{"formula": "B2PSb", "sg": "R3m, rhombohedral", "case": "(11-20) slab, film 6.9 angstroms in thickness", "xc": "sX-LDA", "surface electron affinity [eV]": 4.74}
{"formula": "VCsOF3", "sg": "Pbam, orthorhombic", "xc": "HSE06", "electronic permittivity": 2.42, "refractive index": 1.56, "birefringence": 0.054, "reflectance below the gap": 0.047, "electronic polarisability [Å³ per formula unit]": 7.93}
{"formula": "TlTaOCl4", "sg": "C2", "xc": "r2SCAN+rVV10", "energy above hull [meV/atom]": 0.0, "cohesive energy [eV/atom]": 4.55, "density [g/cm³]": 5.45, "formation energy with spin-orbit coupling [eV/atom]": -1.841}
{"formula": "Rb3BiF6 (rubidium bismuth fluoride)", "sg": "R3, rhombohedral", "xc": "PBEsol", "static dielectric constant": 6.5}
{"formula": "CrNbTe5 (chromium niobium telluride)", "sg": "P21/m, monoclinic", "xc": "r2SCAN+rVV10", "formation energy [eV/atom]": -0.42}
{"formula": "MnB (manganese boride)", "sg": "Cmcm, orthorhombic", "xc": "PBEsol", "magnetic moment [μB/atom]": 0.82, "experiment": "saturation moment per atom 0.77 μB (10 K, vibrating-sample magnetometry)"}
{"formula": "Ce2O2Se", "sg": "P-3m1, trigonal", "case": "constrained to the Ce2O2S lattice", "xc": "PBEsol+SOC", "magnetic moment [μB/atom]": 0.36}
{"formula": "PtV2Te6", "sg": "C2/m", "case": "sheet, 2 layers", "xc": "r2SCAN+D3(BJ)", "cleavage energy [J/m2]": 0.50}
{"formula": "YFe2O4 (yttrium iron oxide)", "sg": "P2/m, monoclinic", "case": "Ga incorporated on the Fe sublattice, 1/8 substitution", "xc": "HSE06", "net spin moment of the cell [μB]": 5}
{"formula": "Nb2VS9 (niobium vanadium sulfide)", "sg": "P21/m, monoclinic", "xc": "r2SCAN+D4", "bulk modulus [GPa]": 42}
{"formula": "FeNiP (iron nickel phosphide)", "sg": "P-62m, hexagonal", "xc": "r2SCAN + SOC", "magnetic anisotropy constant [MJ/m³]": 0.87, "magnetic anisotropy energy [meV per magnetic atom]": 0.18}
{"formula": "ScAg4Sn", "sg": "P6/mmm", "xc": "r²SCAN", "calculated band gap with spin-orbit coupling [eV]": 0.00}
{"formula": "TiBi", "sg": "P4/nmm", "xc": "r2SCAN+rVV10", "interband ε2 (3 eV)": 17, "interband ε2 (5 eV)": 9.4}
{"formula": "Sr2Zn3GaGe4 (strontium zinc gallium germanide)", "sg": "P-4m2, tetragonal", "xc": "r²SCAN", "elastic constant (C11) [GPa]": 84.0, "elastic constant (C12) [GPa]": 67.5, "elastic constant (C13) [GPa]": 34.7, "elastic constant (C33) [GPa]": 126, "elastic constant (C44) [GPa]": 46.9, "elastic constant (C66) [GPa]": 30.9}
{"formula": "CsH2Te", "sg": "Cmcm, orthorhombic", "xc": "r2SCAN+rVV10", "plasma frequency [eV]": 2.80, "rms Fermi velocity [×10⁵ m/s]": 10.3, "resistivity times mean free path [×10⁻¹⁶ Ω m²]": 71.7, "lowest plasma frequency [eV]": 0.04, "highest plasma frequency [eV]": 4.84, "resistivity times mean free path along best axis [×10⁻¹⁶ Ω m²]": 23.9}
{"formula": "Mg2HgZnSe4 (magnesium mercury zinc selenide)", "sg": "R3m, rhombohedral", "xc": "HSE06", "calculated band gap [eV]": 1.54}